Simulation summary

Ca₅P₃H in P6₃/mcm by r²SCAN -> density 2.53 g/cm³, energy above competing phases -56 meV/atom, cohesive energy 3.81 eV/atom
Mg3NiPd2 in Cmmm by r²SCAN (remark: the magnetic order is undecided) -> net moment 0.05 μB/atom
3R-RhAgO₂ by GGA-PBEsol -> lowest optical phonon at the zone centre (negative if imaginary) 90.27 cm⁻¹
Au₂Ta in P6/mmm by r²SCAN -> density 18.59 g/cm³, energy above competing phases 43 meV/atom, cohesive energy 4.99 eV/atom, states at Fermi level 0.27 per eV per atom
double perovskite WCaSr₂O₆ in P2₁/c by HSE06 -> calculated band gap 4.65 eV; vs measured: band gap 3.51 eV (double perovskite, powder, optical gap quoted from earlier work)
PdNi₃ in C2/m by MACE-MPA-0 (machine-learned potential) -> lowest optical phonon at the zone centre (negative if imaginary) 97.62 cm⁻¹
inverse perovskite Ba3PbO in Pm-3m by r²SCAN -> density 6.38 g/cm³, energy above competing phases -55 meV/atom, cohesive energy 3.96 eV/atom, states at Fermi level 0.02 per eV per atom
NiPo in P63/mmc by PBEsol+DMFT at 600 K with a fixed double counting -> magnetic ions' share of the states at the poorer edge of the gap by DMFT, taken as 0 if there is no gap or a wide band sets it 0.0 %
AlPtRhSi in P2₁ by r²SCAN -> density 10.72 g/cm³, energy above competing phases 68 meV/atom, cohesive energy 5.76 eV/atom, states at Fermi level 0.12 per eV per atom
crystal of silicon grown at 1200 °C with gallium impurities at a density of 10^20.12 cm⁻³ by r2SCAN -> log10 of the holes per cm³ 20.12, log10 of the compensating charge per cm³ 13.26, supersaturation -0.218 eV
Pd₅SbAs in P4/mmm by r²SCAN -> share of sunlight that a flat surface absorbs 41 %, plasmonic quality −ε1/ε2 at 800 nm 0.00, reflectance at 800 nm 55 %, transmittance of daylight through a film 10 nm thick 25 %, contrast of the reflectance between polarisations at 800 nm 6 points
TiMgSnTe₄ in R3m, free-standing 2D crystal, 1L nanosheet by rVV10 -> mean distance to the nearest neighbour 2.874 Å, height between the outermost atoms 11.18 Å, lattice constant a 4.151 Å